Simulation summary

[HSE06 + SOC] MgZnSnSe₄ [No. 82], holes: Seebeck coefficient S at T = 300 K and doping concentration 1e+18 cm⁻³ = 489 μV/K, Seebeck coefficient S at T = 300 K and doping concentration 1e+19 cm⁻³ = 302 μV/K, Seebeck coefficient S at T = 300 K and doping concentration 1e+20 cm⁻³ = 157 μV/K, Seebeck coefficient S at T = 300 K and doping concentration 1e+21 cm⁻³ = 60 μV/K
[r2SCAN] LaGa₆ [No. 125]: Ga 4p electron count per atom (filled states) = 2.0, Ga 4p-band center vs. EF (occupied states) = -3.61 eV
[r2SCAN] Pd2F5 [P-1]: lattice parameter a = 5.059 Å, cell length b = 5.969 Å, lattice parameter c = 6.941 Å
[r2SCAN] CoAs [Pnma], (101) surface: γ_surf = 1.07 J/m^2
[r2SCAN+rVV10] PdHfSe2 [P21/c]: computed smallest valence-to-conduction band separation at the same k-point = 0.51 eV, computed band gap in the presence of spin-orbit coupling = 0.50 eV
[r2SCAN] Sr4Ta3VO12 [C2/m], (110) surface: work function = 3.22 eV
[r2SCAN] NbPt₃Si [No. 129]: V/N = 15.7 Å^3/atom
[r2SCAN+rVV10] Cs₃LaBi₂Te₆ [No. 12]: average volume of cesium atoms by Bader partitioning = 40.9 Å^3, average volume of lanthanum atoms by Bader partitioning = 24.1 Å^3, average volume of bismuth atoms by Bader partitioning = 27.0 Å^3, average volume of tellurium atoms by Bader partitioning = 49.0 Å^3
[r2SCAN] BaMg₂In₄Ga [No. 166]: interband part of Im ε(ω) at a photon energy of 3 eV = 11, interband part of Im ε(ω) at a photon energy of 5 eV = 2.2
[r2SCAN] diamond (carbon), -2.4% uniaxial deformation along [111]: lattice parameter a = 3.535 Å, ρ = 3.614 g/cm3, average distance from each atom to its closest neighbor = 1.508 Å, minimum first-shell coordination distance d_min of C = 1.508 Å, longest C bond length in the first coordination shell = 1.538 Å, mean lateral strain ε_lat = 0.123 % [experimental value: unstrained C (diamond, Fd-3m): a = 3.567 Å (298 K, natural specimen, X-ray diffraction), density 3.51 g/cm³ (type IIa)]
[GAM] Ba₂OsInO₆ [No. 225], Rb substituting for Ba (Rb_Ba), 1/6 substitution (remark: not the ground state): net magnetic moment of the simulation cell (spin only) = 7.999 Bohr magnetons, highest spin moment of any atom = 1.835 Bohr magnetons
[CAM-B3LYP] cotunnite-type plumbous bromide, based on the r²SCAN-rVV10 crystal structure: computed smallest valence-to-conduction band separation at the same k-point = 6.88 eV [experimental value: optical gap 3.97 eV (8 K, polarized reflectance)]
[r2SCAN] CaMgNiH₄ [No. 198]: elastic constant C11 = 92.6 GPa, elastic constant C12 = 29.9 GPa, elastic constant C44 = 33.4 GPa
[r2SCAN] CaAgSn₃ [No. 65]: electronic DOS at the Fermi energy = 0.30 per eV per atom
[HSE06] amorphous Si3N4, Li on Si's site, mean over sites (remark: this method missed its lab check in oxides; a learned potential made the glass; only 1 of 6 sites gave a value): vertical charge transition level above the VBM, charge -2 to -1 = 0.53 eV, vertical CTL (-2 → -1) depth from the CBM = 3.38 eV
[isotropic Eliashberg theory in r2SCAN] Y₃InN₂ [No. 194]: isotropic Eliashberg Tc = 1.3 K